First-principles data

TaLi$_{4}$N$_{3}$ in Ibca, #73; r2SCAN; single-axis rms displacement u$_{rms}$ (Li, 298 K): 0.104 Å; single-axis rms displacement u$_{rms}$ (Ta, 298 K): 0.058 Å; single-axis rms displacement u$_{rms}$ (N, 298 K): 0.076 Å
Au3Zn2Al2 in C2/m; r2SCAN; ρλ along the worst axis: 12.6 ×10⁻¹⁶ Ω m²
melt-quenched amorphous Sn$_{16.9}$In$_{8.8}$Zn$_{8.4}$Ga$_{4.2}$O$_{61.7}$; r²SCAN with HSE06's shift (remark: a learned potential made the glass); n at 633 nm: 2.075
MgAs$_{2}$ in I4$_{1}$22, #98, substitutional Sc on the As site; r²SCAN, against HSE06's band edges; donor depth below E$_{c}$: 0.48 eV; defect acceptor level above the valence band edge: 1.25 eV; deepest defect energy level (above the VBM or below the CBM, whichever is closer): 0.48 eV
ScInSeS in R3m; r2SCAN; mean energy of the longitudinal polar phonons: 24 meV
NaAsTeO$_{5}$ in P-1, #2; r2SCAN; E_above_hull: 0.0 meV/atom; cohesive energy E$_{c}$: 3.99 eV per atom; crystallographic density D$_{x}$: 4.39 g cm⁻³; formation energy per atom including spin-orbit coupling: -1.434 eV per atom
Hg$_{2}$GeTe$_{4}$ in I-4, #82; HSE06; calculated lowest direct bandgap: 0.79 eV; vs observed: band gap 0.4 eV (polycrystal, Goldsmid-Sharp estimate from the measured Seebeck maximum)
V$_{4}$Ba$_{3}$O$_{13}$ in C2/c, #15; r2SCAN; rms vibrational amplitude of O in the a direction at 298 K: 0.150 Å; rms vibrational amplitude of O in the b direction at 298 K: 0.140 Å; root-mean-square displacement of oxygen along the c axis at 298 K: 0.151 Å
Ti2Pt2Ni2InAl in P-4m2, +1% uniaxial strain along [001]; HSE06 (remark: without LO-TO splitting); highest Γ-point phonon frequency: 323 1/cm
HfCu4Pt in F-43m; r2SCAN; min. optical phonon freq. at Γ (imag. as negative): 103.3 1/cm
ZrBa$_{2}$Se$_{4}$ in P2$_{1}$/m, #11; r²SCAN+rVV10; Zr-site V$_{zz}$: 4.27 ×10²¹ V/m²; electric field gradient asymmetry η at the zirconium nucleus: 0.20; size of the Zr NMR quadrupolar coupling C$_{Q}$: 18.2 MHz; highest NQR transition frequency for Zr: 5.40 MHz
melt-quenched amorphous Ti-doped Al$_{2}$O$_{3}$ (22 cation % Ti); r²SCAN+rVV10 (remark: a learned potential made the glass); isochoric specific heat capacity from harmonic phonons at 500 K: 0.955 kJ/(kg K); isochoric specific heat capacity from harmonic phonons at 600 K: 1.00 kJ/(kg K)